Y$_{3}$Au$_{2}$Zn$_{2}$Si$_{4}$ (yttrium gold zinc silicide) [Immm, orthorhombic] by r2SCAN => electrons per atom (filled shells, Si 3p) 3.4, band centre from the Fermi level (filled shells, Si 3p) -3.61 eV
AgMgRhF6 [P-31c], electrons by HSE06 with spin–orbit coupling (remark: The electrons are so heavy that they may hop rather than move in bands, which the calculation assumes) => Seebeck coefficient at 300 K (doping 1e+18 per cm³) -784 μV/K, Seebeck coefficient at 300 K (doping 1e+19 per cm³) -586 μV/K, Seebeck coefficient at 300 K (doping 1e+20 per cm³) -387 μV/K, Seebeck coefficient at 300 K (doping 1e+21 per cm³) -189 μV/K
In$_{3}$WTe$_{2}$ (indium tungsten telluride) [I4/mmm, tetragonal] by r2SCAN => volume 29.1 Å³/atom
C$_{9}$H$_{11}$Cl$_{3}$N$_{6}$Pt [P2$_{1}$/m, monoclinic] by r²SCAN+rVV10 shifted to the HSE06 gap => onset of direct absorption at 1 per μm 3.67 eV, computed onset above band gap 0.03 eV, onset of direct absorption at 10 per μm 4.65 eV, direct absorption at 589 nm 0.00 per μm, efficiency of an ideal solar cell 0.5 μm thick by direct absorption 0.6 %
film of cubic cadmium selenide (111)A on Bi$_{2}$Te$_{2}$S(0001) by r²SCAN+rVV10 => work of separation 0.348 J/m², shortest distance across 3.22 Å
La6Ni2Pd [Immm] by r2SCAN => nearest neighbours (Ni–Ni) 2.58 Å, nearest neighbours (La–Ni) 2.69 Å, nearest neighbours (La–Pd) 2.97 Å
Ba3Al2ZrO8 [P-3m1] by r2SCAN => electrons per atom (filled shells, Ba 5p) 5.9, band centre from the valence band top (filled shells, Ba 5p) -11.00 eV, electrons per atom (filled shells, Al 3p) 0.8, band centre from the valence band top (filled shells, Al 3p) -3.12 eV, electrons per atom (filled shells, Zr 4d) 1.9, band centre from the valence band top (filled shells, Zr 4d) -3.69 eV
YPd7 [Fm-3m] by HSE06 => volume 16.0 Å³/atom
CaPd3Ga5 [Cmcm] by r2SCAN => states at the Fermi level per eV per atom of its element (Ca 3d) 0.23, states at the Fermi level per eV per atom of its element (Pd 4d) 0.16, states at the Fermi level per eV per atom of its element (Ga 4s) 0.048, states at the Fermi level per eV per atom of its element (Ga 4p) 0.29
HfPd$_{6}$Au$_{5}$ intermetallic [Cmmm, orthorhombic] by r2SCAN => states at Fermi level with spin-orbit coupling 0.33 per eV per atom
1L platinum diselenide on a hafnium(10$\bar{1}$0) electrode by r²SCAN+rVV10 with HSE06 band edges (remark: the sheet didn't stay whole; this method failed a lab check: a barrier's change between two contacts, against spectra) => electron barrier 1.679 eV, hole barrier 0.062 eV
Ta$_{3}$Hg intermetallic [Pm$\bar{3}$n, cubic] by RPA@r²SCAN (remark: doubtful: it includes the strain energy of another functional's geometry) => energy of formation 0.23 eV/atom
chalcopyrite-type CuPN$_{2}$ by r2SCAN => mean electron mass 0.42 m_e
Cu3 S2 Se2 Ta1 [Cmm2, orthorhombic], Ta-site Hf by the study of a defect (r²SCAN, against HSE06's band edges) => defect's formation energy in mid-gap, under the growth that favours it 0.39 eV
La-Ba-O glass (cation ratio La:Ba = 66:34) by r²SCAN+rVV10 (remark: a learned potential made the glass) => density 5.76 g/cm³
Ca$_{5}$In$_{2}$ intermetallic [Ibam, orthorhombic] by r2SCAN => field gradient Vzz (In) -0.70 ×10²¹ V/m², field gradient's asymmetry (In) 0.91, quadrupole coupling size (In) 13.0 MHz, highest NQR line (In) 2.01 MHz
MnRhTiSe$_{4}$ (manganese rhodium titanium selenide) [Cm, monoclinic] by r2SCAN (remark: metallic, and in good metals electrons carry most of the heat) => bulk over shear modulus 2.09, longitudinal sound speed 4.22 km/s, transverse sound speed 2.28 km/s, mean sound speed 2.54 km/s, Debye temperature 280 K, minimum lattice thermal conductivity 0.67 W/(m K)
K$_{2}$Na$_{2}$TiTe$_{4}$ (potassium sodium titanium telluride) [C222, orthorhombic], biaxially strained by +2% in the (100) plane, cell otherwise fixed by MACE-MPA-0+D3(BJ) (machine-learned potential) (remark: without LO-TO splitting) => top optical phonon 287 cm-1
tin(II) oxide carbodiimide [Pccn, orthorhombic], native Sn interstitial by HSE06 => transition level above valence band (+2/0) 0.62 eV, transition level below conduction band (+2/0) 1.38 eV, transition level above valence band (0/-2) 1.69 eV, transition level below conduction band (0/-2) 0.31 eV
Cs$_{2}$RbIrO$_{4}$ (cesium rubidium iridium oxide) [I$\bar{4}$m2, tetragonal] by r²SCAN shifted to the HSE06 gap => computed onset above band gap 0.15 eV, onset of direct absorption at 10 per μm 2.75 eV, direct absorption at 589 nm 1.5 per μm, efficiency of an ideal solar cell 0.5 μm thick by direct absorption 14.6 %
ordered Zr$_{0.5}$Ti$_{0.5}$CoCuIn [P$\bar{4}$m2, tetragonal], -0.8% (110) biaxial strain by HSE06 => computed band gap 0.00 eV
Fe$_{3}$Ga$_{2}$Si$_{4}$ (iron gallium silicide) [Cmcm, orthorhombic] by PET-OMat-S (machine-learned potential) => volume 12.6 Å³/atom
ScNi intermetallic [Pm$\bar{3}$m, cubic] by r2SCAN => bulk modulus 117 GPa
L10 TiIr, -0.8% axial strain in the [001] direction by PET-OMat-S (machine-learned potential) => volume 15.1 Å³/atom; vs experiment: unstrained TiIr (P4/mmm): volume 15.21 Å³/atom (diffraction)
zinc hexafluorozirconate [P$\bar{3}$1c, trigonal] by HSE06+BSE => binding energy of the lowest direct exciton 2.240 eV, energy of the lowest bright exciton 6.271 eV, refractive index at 589 nm with excitons 1.568
Ag$_{5}$Br$_{7}$ (silver bromide) [P$\bar{1}$, triclinic] by r²SCAN+rVV10 => energy of formation -0.37 eV/atom
La3N2Br [P63/mmc] by r2SCAN => volume 21.9 Å³/atom
MoRuAl intermetallic [I4mm, tetragonal] by LDA => energy of formation -0.37 eV/atom
ordered ZrCuGe$_{0.5}$Si$_{0.5}$As [P$\bar{4}$m2, tetragonal] by HSE06 => computed band gap 0.00 eV
Ca2 Mg1 O6 Po1 [P2$_{1}$/c, monoclinic] by r2SCAN => hole mass (at 6° from c) 4.2 m_e, hole mass (at 6° from the normal to the bc plane) 7.0 m_e, hole mass (along b) 9.5 m_e
AgP3O9 [C2221] by r²SCAN shifted to the HSE06 gap => computed onset above band gap 0.04 eV, onset of direct absorption at 10 per μm 1.68 eV, direct absorption at 589 nm 53 per μm, efficiency of an ideal solar cell 0.5 μm thick by direct absorption 29.6 %
CsRbCdI$_{4}$ (cesium rubidium cadmium iodide) [P2$_{1}$/m, monoclinic] by r²SCAN+rVV10 => energy of formation -1.32 eV/atom